Computed values

compound	symmetry	system	method	remark	result	observed
Mg2IrZn	Pmmn, orthorhombic	-	r²SCAN	-	Drude plasma frequency 5.14 eV; root mean square (RMS) electron velocity on the Fermi surface 6.59 ×10⁵ m/s; bulk resistivity × electron mean free path 13.2 ×10⁻¹⁶ Ω m²; lowest Drude plasma frequency 4.53 eV; ħω_p (max) 6.09 eV; figure of merit ρλ along the optimal transport axis 9.71 ×10⁻¹⁶ Ω m²	-
InAlSb2	P-4m2	-	HSE06, on the structure from r²SCAN+rVV10	-	high-frequency dielectric constant (HSE06) 11.44	-
Ni15Ir8B6	Fm-3m	-	r²SCAN	-	bulk modulus B 262 GPa	-
Zr5C4O	R-3m, rhombohedral	-	r²SCAN	-	shear modulus of elasticity 154 GPa; Young modulus 374 GPa	-
BaBi3	Pm-3m, cubic	-	PBEsol + SOC	-	ΔSC 0.87 meV; relative spread of SC gap values 19 %; superconducting London penetration depth 66 nm; coherence length 69 nm; γ (with electron-phonon mass enhancement) 13 mJ/(K² mol of formula units); DOS at EF summed over both spin channels 0.58 per eV per atom	-
δ-NaAsSe2	-	geometry optimized at the r²SCAN+rVV10 level	G0W0@HSE06	-	calculated minimum direct band gap 2.15 eV	NaAsSe2 (Pc): band gap = 1.75 eV (powder, optical absorption edge)
CaPdPtGa2	I-4m2	-	r²SCAN	-	bulk modulus B 92 GPa	-
Hf2TeS6	C2/m, monoclinic	-	r²SCAN + SOC	The undoped crystal's own electrons and holes change the coefficient by 10 μV/K or more up to 10¹⁸ per cm³ at 900 K, and the second set's often at heavier doping and lower temperature too. Those values hang on the gap, and on giving electrons and holes the same relaxation time. r2SCAN usually makes a gap too narrow. HSE06 gives these bands a gap of 1.75 eV	S_undoped(900 K) with DOS scattering -621 μV/K	-
TlCuPdCl5	C2/c, monoclinic	-	r²SCAN+U+rVV10	-	Drude plasma frequency 1.65 eV; root mean square (RMS) electron velocity on the Fermi surface 3.66 ×10⁵ m/s; bulk resistivity × electron mean free path 78.0 ×10⁻¹⁶ Ω m²; lowest Drude plasma frequency 0.71 eV; ħω_p (max) 2.60 eV; figure of merit ρλ along the optimal transport axis 38.0 ×10⁻¹⁶ Ω m²	-
Pt(001) in contact with Ti-terminated PbTiO3(100)	-	-	r²SCAN+rVV10	this method failed a lab check: a work of adhesion's change between two substrates	interfacial cleavage energy 1.37 J/m^2; interfacial work of adhesion (bounded above by 2γ of the metal) 1.37 J/m^2; Young contact angle θY 117 °	-
Ti5Ge2Bi	I4/mcm	-	r²SCAN	-	ε2 at 3 eV excluding the intraband (Drude) term 12; ε2 at 5 eV excluding the intraband (Drude) term 11	-
Ta2FePt	P4/mmm	-	r²SCAN	-	Néel point 314 K; magnetic transition temperature from mean-field theory (MFT) 433 K; energy width of the spin-wave spectrum 320 meV	-
chromic fluoride	P4/mbm, tetragonal	-	r²SCAN+U	-	EFG tensor eigenvalue Vzz for Cr 0.117 ×10²¹ V/m²; asymmetry parameter η of the Cr EFG tensor 0.00; Cr quadrupolar coupling magnitude 0.424 MHz; highest nuclear quadrupole resonance frequency of chromium 0.212 MHz	-
Ca2BiO2(AsO4)	Cmc21, orthorhombic	neutral calcium vacancy (V_{Ca}), under calcium-rich conditions	r²SCAN	-	total moment difference (final − initial) 0.0 μB	-
ZrPd6Sb	P4/mmm, tetragonal	-	r²SCAN	-	EFG tensor eigenvalue Vzz for Zr -4.72 ×10²¹ V/m²; asymmetry parameter η of the Zr EFG tensor 0.00; Zr quadrupolar coupling magnitude 20.1 MHz; highest nuclear quadrupole resonance frequency of zirconium 6.03 MHz; EFG tensor eigenvalue Vzz for Sb 1.98 ×10²¹ V/m²; asymmetry parameter η of the Sb EFG tensor 0.00	-
Sc2In	P63/mmc	-	r²SCAN	-	unscreened Drude plasma frequency ħω_p 2.56 eV; minimum principal-axis bare plasma energy ħω_p,min 2.23 eV; first (lowest) plasmon energy 13.16 eV; plasmonic quality factor −ε1/ε2 at 633 nm 0.00; solar absorptance of an opaque sample 49 %; luminous transmittance of a 10 nm thick film 33 %	-
Ti5MoCo4	P4/mmm, tetragonal	-	MACE-MPA-0 (machine-learned potential)	-	bulk modulus B 163 GPa	-
PdAu2F8	C2/m	-	r²SCAN+rVV10	-	calculated energy band gap of an isolated layer 0.63 eV; calculated monolayer direct band gap 0.72 eV; calculated Eg (monolayer, with SOC) 0.52 eV	-
La3Pd2Al9	Immm, orthorhombic	-	r²SCAN	-	width of the energy range where the principal components of Re ε differ in sign 0.00 eV; mean imaginary part of the interband dielectric function from 800 to 2500 nm 37	-
BiCuO3	Pnma	holes	r²SCAN + SOC	The undoped crystal's own electrons and holes change the coefficient by 10 μV/K or more up to 10¹⁸ per cm³ at 600 K and up to 10²⁰ at 900 K, and the second set's often at heavier doping and lower temperature too. Those values, of which some even have their sign reversed, hang on the gap, and on giving electrons and holes the same relaxation time. r2SCAN usually makes a gap too narrow	Seebeck coefficient S at T = 600 K and doping concentration 1e+18 cm⁻³ 517 μV/K; Seebeck coefficient S at T = 600 K and doping concentration 1e+19 cm⁻³ 573 μV/K; Seebeck coefficient S at T = 600 K and doping concentration 1e+20 cm⁻³ 378 μV/K; Seebeck coefficient S at T = 600 K and doping concentration 1e+21 cm⁻³ 184 μV/K	-
Cu3SbSe3	Pnma, orthorhombic	selenium on the antimony site (Se_{Sb})	HSE06	-	transition level (+/-) above Ev 0.22 eV; transition level (+/-) below Ec 1.10 eV	-
Li5Ta6Se12	Cm	-	r²SCAN	the magnetic order is undecided	maximum local magnetic moment 0.17 μB; Js 0.03 T; absolute value of the spin polarization at EF 96 %; FM stabilisation energy against the most favourable competing order 1 meV per magnetic atom	-
Cr4SiSe8	F-43m, cubic	-	r²SCAN and PBEsol+U	signs depend on the cell's orientation	piezoelectric tensor component e14 -0.13 C/m²	-
La2PtSn3	Pmm2, orthorhombic	-	r²SCAN	-	average La Bader charge 1.53 e; average Pt Bader charge -1.43 e; average Sn Bader charge -0.55 e	-
Ge5Si4C3	Pm	+5.4% shear strain between [001] and [010]	r²SCAN	-	density of electronic states g(E) within roughly 0.4 eV on either side of the Fermi level 0.074 states/eV per atom; strain energy 11.17 meV atom⁻¹; τ 4.036 GPa	-
Cs3InF6	I4/mmm	-	HSE06	-	E_onset (α = 10 μm⁻¹) 8.162 eV; reflectivity at 589 nm 3.559 %; 589 nm refractive index 1.465; k (589 nm) 0.000; 193 nm refractive index 1.580; k (193 nm) 0.000	-
B2 cobalt monoaluminide	-	molybdenum at the cobalt position (Mo_{Co}), substituted fraction x = 1/16	LDA	-	density of electronic states g(E) within roughly 0.4 eV on either side of the Fermi level 0.553 states/eV per atom	-
Ca2AgAu2	Immm	-	r²SCAN	metallic, and in good metals electrons carry most of the heat	ratio of bulk to shear moduli (K/G) 2.76; longitudinal wave speed cL 3.34 km/s; vt 1.65 km/s; average elastic wave velocity vm 1.85 km/s; characteristic Debye temperature Θ 192 K; lower limit of lattice thermal conductivity 0.45 W/(m K)	-
Mg3PtIn	Pmmn, orthorhombic	-	r²SCAN	-	average Mg Bader charge 1.51 e; average Pt Bader charge -3.18 e; average In Bader charge -1.35 e	-
ScCo3C	Pm-3m	-	r²SCAN + SOC	-	m_orb(Sc) for M ∥ a -0.007 μB; m_orb(Co) for M ∥ a 0.025 μB	-
YPtIn5	P4/mmm, tetragonal	-	r²SCAN	-	average Y Bader charge 1.49 e; average Pt Bader charge -1.33 e; average In Bader charge -0.03 e	-
Y5Zn2Te	I4/mcm	-	r²SCAN	metallic, and in good metals electrons carry most of the heat	ratio of bulk to shear moduli (K/G) 1.69; longitudinal wave speed cL 4.26 km/s; vt 2.45 km/s; average elastic wave velocity vm 2.72 km/s; characteristic Debye temperature Θ 272 K; lower limit of lattice thermal conductivity 0.57 W/(m K)	-